{"formula": "AgC2N3", "sg": "P3121", "xc": "r2SCAN+rVV10", "V/N [Å³/atom]": 13.3, "experimental value": "AgC2N3 (Pnma): volume = 14.53 Å³/atom (diffraction)"}
{"formula": "KNaO", "sg": "P4/nmm, no. 129", "xc": "r2SCAN", "theoretical density [g/cm3]": 2.67, "cohesive energy (E_coh) [eV/atom]": 2.85}
{"formula": "hcp Mg", "sg": "P63/mmc", "case": "+0.5% biaxial strain in the (0001) plane", "xc": "PBE+D3", "average DOS within approximately ±0.2 eV of the Fermi level [states/eV per atom]": 0.422, "direction-averaged ω_p [eV]": 7.674, "basal-plane Drude plasma energy ħω_p [eV]": 7.511, "unscreened plasma frequency along c [eV]": 7.989, "mean ρ_0 × λ over crystal directions [10⁻¹⁶ Ω m²]": 9.704, "ρλ figure of merit for basal-plane transport [10⁻¹⁶ Ω m²]": 10.02}
{"formula": "TaNb₂B₆", "sg": "R3̄m, no. 166", "xc": "PBEsol", "theoretical density [g/cm3]": 8.771, "average nearest-neighbor distance [Å]": 1.998, "unit-cell edge length a [Å]": 5.355, "c-axis lattice parameter [Å]": 9.872, "average distance between Ta and its 12 nearest neighbours [Å]": 2.427, "average distance between Nb and its 12 nearest neighbours [Å]": 2.428}
{"formula": "Ga₂O₂Se", "sg": "I4/mmm, no. 139", "xc": "AM05", "V/N [Å³/atom]": 13.5}
{"formula": "CaCeV₂O₈", "sg": "I4̄m2, no. 119", "xc": "r2SCAN+rVV10", "theoretical density [g/cm3]": 4.18, "E_hull (compound itself excluded from the hull) [meV per atom]": -43, "cohesive energy (E_coh) [eV/atom]": 6.39}
{"formula": "WS₂ with 10^19.2 tantalum dopant atoms per cubic centimetre, synthesized at 1100 °C with the anion share set to 0", "xc": "VASP (PBEsol with hybrid band edges)", "remark": "in holes, at the solubility limit", "log10 of the doping limit in cm⁻³": 20.57}
{"formula": "SrB₂", "sg": "P6/mmm, no. 191", "xc": "RPBE", "average DOS within approximately ±0.2 eV of the Fermi level [states/eV per atom]": 0.487, "average band velocity magnitude at E_F [10⁵ m/s]": 3.920}
{"formula": "Na₂Mg(CO₃)₂", "sg": "R3̄, no. 148", "xc": "HSE06", "calculated E_g [eV]": 6.58}
{"formula": "Cs₂KBiBr₆", "sg": "I4/m, no. 87", "xc": "GLLB-SC", "electronic band gap (DFT, GLLB-SC) [eV]": 5.73}
{"formula": "α-SnO", "sg": "P4/nmm, no. 129", "case": "nanosheet, 2L", "xc": "PBE+D3(BJ)", "cleaving energy [J m⁻²]": 0.57}
{"formula": "NaGa(CO3)(OH)2", "sg": "Imma", "xc": "r2SCAN+rVV10", "theoretical density [g/cm3]": 3.11, "E_hull (compound itself excluded from the hull) [meV per atom]": 8, "cohesive energy (E_coh) [eV/atom]": 4.76}
{"formula": "BeAlSiO₄F", "sg": "Cc, no. 9", "xc": "r2SCAN", "V/N [Å³/atom]": 9.1}
{"formula": "Pa₂Os₃Al₉", "sg": "Cmcm, no. 63", "xc": "r2SCAN, Reuss's bound at 300 K", "B_R (300 K, r2SCAN) [GPa]": 152}
{"formula": "ordered HgS₀.₂₅Te₀.₇₅", "sg": "P4̄m2, no. 115", "xc": "PET-MAD-S 1.6 (machine-learned potential)", "Hill-averaged shear modulus G_H [GPa]": 11.40, "VRH-averaged elastic modulus E [GPa]": 31.35, "elastic stiffness constant C11 [GPa]": 64.23, "elastic stiffness constant C12 [GPa]": 23.64, "elastic stiffness constant C13 [GPa]": 37.30, "elastic stiffness constant C33 [GPa]": 49.70}
{"formula": "ordered Ta₁.₅Nb₀.₅C", "sg": "P3m1, no. 156", "xc": "PBEsol", "lowest ω_opt(Γ) (< 0 if imaginary) [1/cm]": 73.03}
{"formula": "scheelite-type NaO₄Re", "xc": "PET-OMAD-S (machine-learned potential)", "lowest ω_opt(Γ) (< 0 if imaginary) [1/cm]": 71.16}
{"formula": "CaC2O4", "sg": "P42/mnm", "xc": "HSE06", "calculated minimum vertical gap between the valence and conduction bands [eV]": 5.42}
{"formula": "Si2AsH", "sg": "Pnma", "xc": "r2SCAN+D4", "effective mass of electrons [m₀]": 0.60}
{"formula": "CrB-type CaSi", "sg": "Cmcm, no. 63", "xc": "PBE", "remark": "doubtful", "average band velocity magnitude at E_F [10⁵ m/s]": 3.485}
{"formula": "ZrO(ClO₂)₂", "sg": "C2, no. 5", "xc": "G0W0@r2SCAN", "minimum over k of E_c(k) − E_v(k) in r2SCAN-based G0W0 [eV]": 5.66, "G₀W₀/r²SCAN gap difference E_g(direct) − E_g(fundamental) [eV]": 0.00}
{"formula": "chalcopyrite Ga₀.₅Al₀.₅N", "xc": "PBEsol", "V/N [Å³/atom]": 10.9}
{"formula": "Tl2CuPdCl6", "sg": "P21", "xc": "r2SCAN+rVV10", "remark": "the magnetic order is undecided", "maximum magnetic moment on an individual atom [μB]": 0.57, "saturation magnetization [T]": 0.05, "min(E_non-FM) − E_FM [meV per magnetic atom]": 0.0}
{"formula": "ArThSn₂O₄", "sg": "P4/mmm, no. 123", "xc": "r2SCAN+rVV10", "shear modulus [GPa]": 19.4, "E-modulus [GPa]": 47.4}
{"formula": "Al2Ge2O7", "sg": "C2/c", "case": "(001) surface, 13.7 Å film", "xc": "PBE0@PBE", "calculated E_g [eV]": 6.08}
{"formula": "ordered NiGe₀.₂₅Si₀.₇₅", "sg": "R3, no. 146", "xc": "PBE", "average DOS within approximately ±0.4 eV of the Fermi level [states/eV per atom]": 0.388}
{"formula": "KO₃Br", "sg": "R3m, no. 160", "xc": "PBEsol+D3(BJ)", "effective mass of electrons [m₀]": 0.56}
{"formula": "NaBiS₂", "sg": "Fdd2, no. 43", "xc": "revTPSS", "calculated lowest direct bandgap [eV]": 1.403, "experimental value": "NaBiS2 (alloy, Fm-3m): band gap = 1.4 eV (nanostructure, optical absorption)"}
{"formula": "beta-Na2S2", "sg": "P63/mmc", "xc": "r2SCAN", "theoretical density [g/cm3]": 2.08, "E_hull (compound itself excluded from the hull) [meV per atom]": -16, "cohesive energy (E_coh) [eV/atom]": 3.02, "experimental value": "density = 2.05 g/cm³ (β, Li2O2 type)"}
{"formula": "RuSb", "sg": "Pnma, no. 62", "xc": "r2SCAN", "ΔH_f [eV/atom]": -0.15}
{"formula": "Pb2TeSe", "sg": "R-3m", "xc": "r2SCAN+rVV10", "net spin moment [Bohr magnetons per atom]": 0.00}
{"formula": "Ho2Ni2AlB6", "sg": "Cmmm", "xc": "r2SCAN", "room-temperature resistivity [μΩ·cm]": 22.4}